First-principles data

LAK run on Pd4CuIn5 (P3m1) finished: computed energy gap = 0.00 eV
rev-vdW-DF2 run on Ge2SSe (Pmn21) finished: computed energy gap = 0.79 eV [experiment: Ge2SSe (alloy, Pnma): band gap 1.28 eV (optical absorption)]
DFT-HSE06 run on TaNbAl4 (F-43m), on the lattice of ZrNbAl4 finished: computed energy gap = 0.00 eV
DFT-HSE06 run on ordered HfAs0.5P0.5 (11-20) (R3m), 10.9 Å thick layer finished: computed energy gap = 0.00 eV
LDA+U run on WO2 (tungsten dioxide) (Fm-3m) finished: computed energy gap = 0.00 eV
DFT-r2SCAN run on bilayer Ruddlesden–Popper La-327 (Cmcm) finished: computed energy gap = 0.42 eV
DFT-HSE06 run on BaGeSi (P-6m2) finished: computed energy gap = 0.00 eV
DFT-r2SCAN run on ZrVZn (Imma) finished: computed energy gap = 0.00 eV
DFT-r2SCAN run on HfNbSn (P4/nmm) finished: computed energy gap = 0.00 eV
DFT (LDA) run on NpH2 (neptunium dihydride) (Fm-3m) (remark: not the ground state) finished: computed energy gap = 0.00 eV
DFT-HSE06 run on NaCuReCl6 (P2_1) finished: computed energy gap = 2.47 eV
DFT-HSE06 run on AgCrO4 (C2/m) finished: computed energy gap = 1.86 eV